Simulation summary

Q: What does DFT-HSE06 give for the vacancy–H complex (Va(Be)–H(i)) in wurtzite BeO?
A: The (1+/0) CTL above the VBM is 0.88 eV, the donor ionization energy (1+/0) is 8.70 eV, the acceptor ionization energy (0/1−) is 1.56 eV, the (0/1−) CTL below the CBM is 8.01 eV, the (1−/3−) CTL above the VBM is 7.87 eV and the (1−/3−) CTL below the CBM is 1.71 eV.

Task: estimate the DFT (LDA) result for a neutral Sb vacancy (next to 1 B) in In4BSb5 in Cm (30-atom cell, from the pure elements) (remark: doubtful: it includes the strain energy of another functional's geometry).
Answer: energy of formation 2.31 eV

Task: estimate the DFT-PBEsol result for hexagonal FeGa2Si in P63/mmc, no. 194 (-3.6% equibiaxial strain in (0001)).
Answer: minimum optical phonon frequency ω_min at the Γ point (imaginary modes negative) 109.4 cm⁻¹

Q: What does r2SCAN+rVV10 give for P42/mnm TaO2(110) on C2/m BiSe2(10-1)?
A: The closest atomic contact across the interface is 2.24 Å.

Task: estimate the r2SCAN+rVV10 result for the (010) facet of monoclinic C12H8Cl2FeN4 in P21/c, no. 14 (outermost layer N, subsurface H, CH, N and C, from the bulk band edges).
Answer: valence band maximum below the vacuum level 5.08 eV

Q: What does DFT-r2SCAN give for T2-W5SiB2?
A: The imaginary dielectric function ε_2 (interband only) at 0.5 eV is 155, the imaginary dielectric function ε_2 (interband only) at 0.75 eV is 83, the imaginary dielectric function ε_2 (interband only) at 1 eV is 49, the imaginary dielectric function ε_2 (interband only) at 1.25 eV is 39, the imaginary dielectric function ε_2 (interband only) at 1.5 eV is 31 and the imaginary dielectric function ε_2 (interband only) at 2 eV is 18.

Q: What does r2SCAN+rVV10 with HSE06 band edges give for Rb on the Tb site in monoclinic Rb2TbScTe4 in P2/m, no. 10 (remark: further charges may be stable; 4f levels left out)?
A: The (1−/2−) CTL above the VBM is 0.31 eV and the (1−/2−) CTL below the CBM is 1.41 eV.

Task: estimate the r2SCAN+U+rVV10 shifted to the HSE06 gap result for Zn2CoBr6 in Ibam.
Answer: absorption threshold for vertical transitions at α = 1 μm⁻¹ 4.27 eV, calculated absorption onset energy minus bandgap 0.02 eV, absorption threshold for vertical transitions at α = 10 μm⁻¹ 4.34 eV, coefficient of direct absorption for 589 nm light 0.00 per μm and ideal solar cell efficiency η (thickness L = 0.5 μm, direct absorption) 0.0 %

Q: What does r2SCAN+U, with HSE06's ε∞ give for MgMnTi2O6 in R3?
A: The ω_max(Γ) with LO–TO splitting is 791 cm⁻¹ and the greatest of the three principal refractive indices is 2.22.

Task: estimate the DFT-r2SCAN result for tetragonal Ti3ZnAl2 in P4/mmm, no. 123.
Answer: mean Bader effective charge Q_B of Ti 0.86 e, mean Bader effective charge Q_B of Zn -1.00 e and mean Bader effective charge Q_B of Al -0.79 e

Task: estimate the r2SCAN with HSE06 band edges result for H at an interstitial site in monoclinic Na2Sb4O7 in C2/c, no. 15 (in the growth limit that most favours this defect) (remark: further charges may be stable).
Answer: E_f(q = +1, E_F = E_VBM) -0.97 eV and E_f(q = -1, E_F = E_VBM) 4.30 eV

Q: What does DFT-HSE06 give for orthorhombic Gd3AsSe2 in Immm, no. 71?
A: The calculated bandgap energy is 0.00 eV.

Task: estimate the DFT-r2SCAN result for cubic MnPdAuIn in F-43m, no. 216.
Answer: Mn-projected spin moment magnitude from a calculation with spin-orbit coupling 4.26 μB and total spin magnetization with SOC 4.42 μB per formula unit

Task: estimate the DFT-r2SCAN result for trigonal InSi54As18 in P-3m1, no. 164.
Answer: ΔE_f -0.02 eV/atom

Task: estimate the rigid-ion Morse (force field) result for ilmenite NiTiO3 in R-3, no. 148 (uniaxial strain ε = +1.5% along [1-100]) (remark: not the ground state).
Answer: minimum optical phonon frequency ω_min at the Γ point (imaginary modes negative) 156.9 cm⁻¹

Task: estimate the r2SCAN+rVV10 result for In16As15N in I-43m.
Answer: calculated bandgap energy 0.00 eV

Q: What does DFT-r2SCAN give for monoclinic LaPN2 in C2/c, no. 15?
A: The electron–LO-phonon coupling constant α_e is 1.53, the stabilisation energy of the electron polaron is 80 meV, the electron polaron mass is 0.96 m_e, the hole Fröhlich coupling constant is 2.62, the binding energy E_pol of a hole polaron is 137 meV and the hole polaron effective mass is 3.3 m_e.

Task: estimate the PET-OMat-S (machine-learned potential) result for hexagonal MoP in P-6m2, no. 187 (-2% equibiaxial strain in (11-20)).
Answer: minimum optical phonon frequency ω_min at the Γ point (imaginary modes negative) 394.3 cm⁻¹

Experimentally, YCuW2O8 (P2/c) has a volume of 12.21 Å³/atom (diffraction).
Q: What does DFT-r2SCAN give for monoclinic YCuW2O8 in P2/c, no. 13?
A: The average volume per atom is 12.2 A^3/atom.

Q: What does r2SCAN shifted to the HSE06 gap give for CeHo3S6 in P21/m?
A: The static index of refraction (electronic only) is 2.39, the electronic part of the relative permittivity (ε_el) is 5.73, the n at 589 nm is 2.47, the optical birefringence (λ → ∞) is 0.034, the Δn(589 nm) is 0.084 and the absorption threshold for vertical transitions at α = 1 μm⁻¹ is 1.84 eV.

Task: estimate the DFT-r2SCAN result for tetragonal La5Pt2As in I4/mcm, no. 140.
Answer: product of resistivity and electron mean free path along the least favourable axis 60.8 ×10⁻¹⁶ Ω m²

Task: estimate the r2SCAN+rVV10 result for a hexagonal BaAg5(0001)/cubic Ir(111) stack.
Answer: work of separation W_sep 2.81 J m⁻², closest atomic contact across the interface 2.64 Å and interfacial contact potential -3.39 eV

Task: estimate the r2SCAN + SOC result for V6MnSi in Pm-3.
Answer: μ_orb of V (spins ∥ a) -0.005 μB

Q: What does DFT-r2SCAN give for tetragonal Cd3In2Si2P4S4 in P-4, no. 81?
A: The bulk modulus B_0 is 48 GPa.

Q: What does DFT-r2SCAN give for monoclinic Ti8C3N4 in C2/m, no. 12?
A: The imaginary dielectric function ε_2 (interband only) at 3 eV is 11 and the imaginary dielectric function ε_2 (interband only) at 5 eV is 9.0.

Task: estimate the DFT-r2SCAN result for trigonal GdYO2S in P3m1, no. 156.
Answer: largest sphere-integrated spin magnetic moment 6.85 μB

Task: estimate the DFT-r2SCAN result for orthorhombic K4Mg2TiNiAs4 in I222, no. 23.
Answer: calculated direct gap E_g^dir 0.54 eV

Task: estimate the DFT-r2SCAN result for monoclinic La3Zn4Ga2 in C2/m, no. 12.
Answer: ρ 6.48 g/cm^3

Task: estimate the DFT-HSE06 result for orthorhombic KHC4O4F2 in Pbcm, no. 57.
Answer: calculated bandgap energy 4.38 eV

Q: What does r2SCAN with HSE06 band edges give for a vacant Ba site in trigonal BaNbSbO6 in P-31c, no. 163 (in the growth limit that most favours this defect) (remark: further charges may be stable)?
A: The energy of defect formation with the Fermi level at the gap centre is 3.14 eV.

Task: estimate the DFT-r2SCAN result for neutral Co on the Ga site (site 1 of 3) in trigonal MnCo3Ga2 in P-3m1, no. 164 (36-site supercell, all Δμ = 0 relative to the elemental phases).
Answer: energy of formation 0.40 eV

Task: estimate the r2SCAN+U result for Na2Cu7O2(SeO3)4Cl4 in P-1.
Answer: magnetisation μ_0M 0.074 T